{"formula": "LiCSO3F3", "sg": "P21/c", "xc": "r²SCAN+rVV10", "C 2p orbital occupancy per atom": 1.6, "centroid of the occupied C 2p PDOS (E_VBM = 0) [eV]": -7.67, "S 3p orbital occupancy per atom": 1.6, "centroid of the occupied S 3p PDOS (E_VBM = 0) [eV]": -6.43, "O 2p orbital occupancy per atom": 4.9, "centroid of the occupied O 2p PDOS (E_VBM = 0) [eV]": -2.54}
{"formula": "Bi2Ti4O11", "sg": "C2/c", "case": "N on O's site, site 8f at 0.18 0.26 0.72", "xc": "r²SCAN with HSE06 band edges", "unpaired electron count at charge +3": 2, "unpaired electron count at charge +2": 1, "unpaired electron count at charge +1": 0.00, "unpaired electron count at charge -1": 0.00}
{"formula": "RuPd4Pt5", "sg": "P4/mmm", "xc": "DFT-r2SCAN", "stiffness coefficient c11 [GPa]": 372, "stiffness coefficient c12 [GPa]": 153, "stiffness coefficient c13 [GPa]": 193, "stiffness coefficient c33 [GPa]": 298, "stiffness coefficient c44 [GPa]": 84.5, "stiffness coefficient c66 [GPa]": 59.2}
{"formula": "ordered Hf0.5Zr0.5O2", "sg": "P-4m2", "case": "point defect Va_Hf, in the growth that favours it most", "xc": "r²SCAN with HSE06 band edges", "defect formation energy at the valence band maximum (q = -4) [eV]": 12.79}
{"formula": "CaMgLi", "sg": "I4mm", "xc": "DFT-HSE06", "lowest optical-branch frequency at the BZ center (negative for an imaginary mode) [cm^-1]": 150.7}
{"formula": "thallium(I) oxide (Tl2O)", "sg": "R-3m", "xc": "rVV10", "atomic volume [A^3/atom]": 24.0, "experiment": "volume 22.51 Å³/atom (diffraction)"}
{"formula": "bismuth tungstate (Bi2WO6)", "sg": "Pca2_1", "case": "hole trapped by its own lattice distortion", "xc": "DFT-r2SCAN", "self-trapping energy [eV]": 0.32, "height of the level above the top of the valence band [eV]": 1.02, "energy cost of the lattice distortion [eV]": 0.70}
{"formula": "SrAgBiSe3", "sg": "P2_1/m", "xc": "r²SCAN and r²SCAN+rVV10", "static dielectric constant": 32.1}